DFT results

Within r2SCAN, the rubidium niobium oxide RbNbO3 [No. 63] is found to have a volume of 25 Å³ per atom. In the lab, RbNbO3 (P-1) shows a volume of 17.24 Å³/atom (diffraction).

Within r2SCAN+U, FeSbO4 [No. 88] is found to have a volume of 11 Å³ per atom.

LaMgCu2 [P63/mmc] was studied in r2SCAN, where its volume equals 21 Å³ per atom.

Within PBE, AlSb [F-43m] is found to have a volume of 30 Å³ per atom. When it is measured, the volume is 28.86 Å³/atom (diffraction).

Within GFN1-xTB (tight binding), wurtzite InN [No. 186] (biaxially strained by +2.4% in the (0001) plane) is found to have a volume of 18 Å³ per atom. In experiments on unstrained InN (P63mc), the volume is 15.39 Å³/atom (diffraction).

B2NP [No. 38] ([100] axis strained uniaxially by -1.5%) was studied in LDA, where its volume equals 10 Å³ per atom.

Within PBEsol, TiSiC2 [No. 160] ([1-100] axis strained uniaxially by +1%) is found to have a volume of 12 Å³ per atom.

Within PET-OMAD-S (machine-learned potential), Cu2ICl [P-4m2] is found to have a volume of 22 Å³ per atom.

Rb [No. 229] (under an applied pressure of 2 GPa) was studied in r2SCAN, where its volume equals 65 Å³ per atom. When Rb (Im-3m) at ambient pressure is measured, the volume is 87.10 Å³/atom (5 K, diffraction).

Within r2SCAN+U+rVV10, FeOsCl8 [P2] is found to have a volume of 24 Å³ per atom.

the cesium indium arsenide Cs3InAs2 [No. 72] was studied in r2SCAN+rVV10, where its volume equals 39 Å³ per atom.

Within r2SCAN, the thallium copper sulfide TlCu6S4 [No. 139] is found to have a volume of 17 Å³ per atom.

CaSiBr [No. 164] was studied in r2SCAN+rVV10, where its volume equals 26 Å³ per atom.

Within r2SCAN, Li2Be3Ge [R-3m] is found to have a volume of 12 Å³ per atom.

Within HSE06, the indium tantalum oxide InTa7O19 [No. 188] is found to have a volume of 12 Å³ per atom.

the lithium nickel manganese oxide LiNi2MnO4 [No. 1] was studied in PBE+U, where its volume equals 10 Å³ per atom.

Within r2SCAN, NaTeF5 [No. 62] is found to have a volume of 15 Å³ per atom. In experiments on it, the volume is 15.44 Å³/atom (diffraction).

Within PBEsol, Co3TiHf2Ge2Si [No. 6] is found to have a volume of 14 Å³ per atom.

the manganese iron niobium oxide Mn2FeNbO6 [No. 146] was studied in r2SCAN, where its volume equals 11 Å³ per atom.

Within r2SCAN, ThUSb2 [P4/mmm] is found to have a volume of 32 Å³ per atom.

Within PBE, LiBe2H5 [Pmc21] is found to have a volume of 10 Å³ per atom.

WSiAs [No. 129] was studied in PBE, where its volume equals 16 Å³ per atom.

Within r2SCAN, the barium platinum selenide BaPtSe2 [No. 127] is found to have a volume of 26 Å³ per atom.

Within r2SCAN, NiAs-type PtSb is found to have a volume of 21 Å³ per atom. When it is measured, the volume is 20.20 Å³/atom (diffraction).

Within PBEsol, MgSc2Po2Te2 [No. 166] is found to have a volume of 30 Å³ per atom.

ordered GeS0.5Se0.5 [No. 166] was studied in PBEsol, where its volume equals 20 Å³ per atom.

Within r2SCAN, KSCN [No. 31] is found to have a volume of 25 Å³ per atom. Measurements on KSCN (Pbcm) find a volume of 20.93 Å³/atom (diffraction).

LiZnN [P63/mmc] was studied in r2SCAN, where its volume equals 11 Å³ per atom. When LiZnN (F-43m) is measured, the volume is 9.67 Å³/atom (diffraction).

the sodium lanthanum cadmium oxide NaLaCd2O4 [No. 15] was studied in r2SCAN, where its volume equals 14 Å³ per atom.

Within PBE, the cesium thallium telluride CsTlTe [No. 62] is found to have a volume of 46 Å³ per atom.

Within PBE, the lutetium aluminum boride LuAl2B6 [No. 51] is found to have a volume of 9 Å³ per atom.

Within r2SCAN+rVV10, AsOBr [No. 57] is found to have a volume of 23 Å³ per atom.